DFT (r2SCAN) run on Cu3 Ni4 Ti2 [P3̄m1] finished: per-atom electron population of the occupied Ti(3d) states = 3.0, DOS-weighted average of E − EF over occupied Ti 3d states = -2.57 eV, per-atom electron population of the occupied Ni(3d) states = 8.9, DOS-weighted average of E − EF over occupied Ni 3d states = -2.17 eV, per-atom electron population of the occupied Cu(3d) states = 9.7, DOS-weighted average of E − EF over occupied Cu 3d states = -3.19 eV
DFT (r2SCAN) run on Fe4 Si6 Y1 [I4̄2m] finished: Y 4d PDOS at EF (states/eV/Y atom) = 0.016, Fe 3d PDOS at EF (states/eV/Fe atom) = 0.069, Si 3p PDOS at EF (states/eV/Si atom) = 0.012
r2SCAN+U run on NaGdCoWO6 [P21] finished: principal component of the electric field gradient at the sodium site = -0.70 ×10²¹ V/m², Na quadrupolar asymmetry parameter ηQ = 0.60, magnitude of the Na quadrupole coupling constant = 1.77 MHz, maximum sodium nuclear quadrupole resonance (NQR) frequency = 0.938 MHz, principal component of the electric field gradient at the gadolinium site = -11.3 ×10²¹ V/m², Gd quadrupolar asymmetry parameter ηQ = 0.24
DFT (r2SCAN) run on Ca2 Mg1 Zn2 [Immm] finished: shortest Zn–Zn distance = 2.53 Å, NN Mg–Zn separation = 2.88 Å, NN Ca–Zn separation = 3.17 Å
hybrid DFT (HSE06) run on Cd7 Cu16 Ge1 S32 Si8 [Cm] finished: theoretical Eg = 2.3 eV
DFT (r2SCAN) run on RbNbF6 [R-3] finished: mean Rb on-site force constant = 28 N/m, mean Nb on-site force constant = 700 N/m, mean F on-site force constant = 145 N/m
DFT (r2SCAN) run on F6 Sn1 Sr1 [R3̄] finished: mass per unit volume = 5.05 g/cc, decomposition energy (negative if stable) = 15 meV atom⁻¹
DFT (r2SCAN) run on Y2In3Si2 [C2/m] finished: per-atom electron population of the occupied Y(4d) states = 2.3, DOS-weighted average of E − EF over occupied Y 4d states = -2.46 eV, per-atom electron population of the occupied In(5s) states = 1.1, DOS-weighted average of E − EF over occupied In 5s states = -5.67 eV, per-atom electron population of the occupied In(5p) states = 2.0, DOS-weighted average of E − EF over occupied In 5p states = -3.68 eV
DFT (r2SCAN) run on Ag1 Al5 Ga4 [C2/m] finished: E_f = 0.1 eV/atom
r2SCAN+rVV10 run on Cu(111)/B₂O₃(011̄1) (remark: this method failed a lab check: a work of adhesion's change between two substrates) finished: interfacial work of separation = 0.370 J/m^2, work of adhesion Wad (at most 2γ_metal) = 0.367 J/m^2, Young contact angle θY = 143 degrees
DFT (r2SCAN) run on O6 Rh1 Sb1 Sr2 [P2₁/c] finished: distance to the convex hull = 19 meV atom⁻¹, cohesive energy (E_coh) = 5.00 eV/atom, mass per unit volume = 6.54 g/cc, E_form (SOC) = -2.133 eV/atom
hybrid DFT (HSE06) run on Co2AlSi [P4/mmm], (110) surface, 11.4 Å film (remark: doubtful: it includes the strain energy of another functional's geometry) finished: surface energy = 2.1 J/m^2
optPBE-vdW run on Zr6GaBi2 [P-62m], (10-10) surface, 19.9 Å film (remark: doubtful: it includes the strain energy of another functional's geometry) finished: surface energy = 1.4 J/m^2
r2SCAN+rVV10 run on ordered Cd₀.₂Zn₀.₈Te₀.₈Se₀.₂ [Imm2] finished: distance to the convex hull = 13 meV atom⁻¹, cohesive energy (E_coh) = 2.65 eV/atom, mass per unit volume = 5.69 g/cc, E_form (SOC) = -0.569 eV/atom
r2SCAN+rVV10 run on P4/mmm TiAlN2(001) [rock salt (100)] on Pn-3m Cu2O(110) finished: shortest nearest-neighbor distance across the interface = 1.76 Å, dipole potential step across the interface = -2.76 eV
r2SCAN with HSE06 band edges run on ordered Ga₀.₂₅Al₀.₇₅N [P4̄3m], N vacancy finished: charge-state transition level (0/-) referenced to the VBM = 4.48 eV, charge-state transition level (0/-) under the CBM = 0.15 eV
r2SCAN+rVV10 run on Ba6 S2 Se3 Te1 [C2/m], at 300 K finished: force from third-order IFCs as % of that from second-order IFCs at classical thermal displacements = 19, four-phonon percentage of the total scattering rate of heat-carrying phonons = 8, percentage contribution of tunneling to thermal conductivity = 6
DFT (r2SCAN) run on Ag5Au12Ga2 [C2/m] finished: Ag 4d PDOS at EF (states/eV/Ag atom) = 0.037, Au 5d PDOS at EF (states/eV/Au atom) = 0.075, Ga 4s PDOS at EF (states/eV/Ga atom) = 0.096, Ga 4p PDOS at EF (states/eV/Ga atom) = 0.33
DFT (PBEsol) run on Fe1 Ni1 Pt1 V1 [P4/mmm], 1 + 1 superlattice (remark: doubtful) finished: E_f = -0.3 eV/atom
DFT (r2SCAN) run on Cr4 Cu1 Mg1 Se8 [F4̄3m] finished: average atomic basin volume of copper from Bader analysis = 15.7 Å^3, average atomic basin volume of magnesium from Bader analysis = 6.6 Å^3, average atomic basin volume of chromium from Bader analysis = 10.7 Å^3, average atomic basin volume of selenium from Bader analysis = 28.6 Å^3
DFT (r2SCAN) run on CrPt3 [I4/mmm], spins parallel finished: electronic density of states near the Fermi level (within about 0.4 eV) = 1.066 states/eV per atom, spin polarisation near the Fermi level = 46.59 %, highest spin moment of any atom = 2.791 μ_B [expt.: CrPt3 (Pm-3m): ordered moment = 2.88 μB (for Cr, polarized neutron diffraction)]
DFT (r2SCAN) run on Ba2 Mn3 O7 Y1 [Pmmm] (remark: the magnetic order is undecided) finished: maximum atomic magnetic moment μ_max = 3.62 μ_B, spontaneous magnetization = 0.22 T, magnitude of the spin polarisation of the Fermi-level density of states = 11 %, energy by which FM order is favored over the best competing order = -43 meV per magnetic atom
DFT (r2SCAN) run on Ba6 Rh1 Zn2 [P2₁/c] finished: Ba 5d PDOS at EF (states/eV/Ba atom) = 0.81, Rh 4d PDOS at EF (states/eV/Rh atom) = 0.15, Zn 3d PDOS at EF (states/eV/Zn atom) = 0.003
DFT (r2SCAN) run on Sr2Pd3Ga2 [C2/m] finished: principal component of the electric field gradient at the strontium site = -6.60 ×10²¹ V/m², Sr quadrupolar asymmetry parameter ηQ = 0.77, magnitude of the Sr quadrupole coupling constant = 48.7 MHz, maximum strontium nuclear quadrupole resonance (NQR) frequency = 7.71 MHz, principal component of the electric field gradient at the gallium site = 6.22 ×10²¹ V/m², Ga quadrupolar asymmetry parameter ηQ = 0.12
DFT (PBEsol) run on Al2 As3 In2 N1 [Pmm2], -1% uniaxial strain along [001] finished: electronic density of states near the Fermi level (within about 0.2 eV) = 0.030 states/eV per atom, ΔE vs. the undeformed cell = 0.342 meV atom⁻¹, σ (uniaxial, tension positive) = -0.498 GPa
r2SCAN with spin–orbit coupling run on B4 O12 Sc3 Y1 [R32], holes finished: highest power factor normalised by the relaxation time at 300 K = 8.5 ×10¹⁰ W/(m K² s), highest power factor normalised by the relaxation time at 600 K = 16 ×10¹⁰ W/(m K² s), highest power factor normalised by the relaxation time at 900 K = 20 ×10¹⁰ W/(m K² s)
r2SCAN with spin–orbit coupling run on Cu2Ga2TeSe3 [C2], holes (remark: The undoped crystal's own electrons and holes change the coefficient by 10 μV/K or more up to 10¹⁸ per cm³ at 600 K and up to 10¹⁹ at 900 K, and the second set's often at heavier doping and lower temperature too. Those values, of which some even have their sign reversed, hang on the gap, and on giving electrons and holes the same relaxation time. r2SCAN usually makes a gap too narrow. HSE06 gives these bands a gap of 1.22 eV) finished: thermoelectric power at 900 K and a carrier density of 1e+18 cm⁻³ = -84 μV/K, thermoelectric power at 900 K and a carrier density of 1e+19 cm⁻³ = 438 μV/K, thermoelectric power at 900 K and a carrier density of 1e+20 cm⁻³ = 304 μV/K, thermoelectric power at 900 K and a carrier density of 1e+21 cm⁻³ = 148 μV/K
DFT (r2SCAN) run on Ba2 F1 O3 Tm1 [P4/nmm] (remark: 4f levels left out) finished: distance to the convex hull = 0.0 meV atom⁻¹, mass per unit volume = 6.71 g/cc
r2SCAN+rVV10 run on Mg3MnSe4 [Pmn21] finished: net spin moment = 0.0 μ_B/atom
r2SCAN+rVV10 run on Au1 Np1 O8 Te2 [C2/m] finished: area-normalized exfoliation energy = 48.0 meV/Å^2, exfoliation energy = 137 meV atom⁻¹, monolayer ionization energy = 4.65 eV, E_vac − E_CBM (monolayer) = 4.56 eV
DFT (r2SCAN) run on Ga1 S3 Sc1 [Pnma] finished: strongest infrared line wavenumber = 261 cm⁻¹, maximum IR mode intensity = 769 km/mol, IR intensity summed over all modes = 2275 km/mol, maximum polar-mode LO frequency ωLO = 415 cm⁻¹
DFT (r2SCAN) run on M-type LuTaO4 [C2/c] finished: NN Ta–O separation = 1.86 Å, NN Lu–O separation = 2.25 Å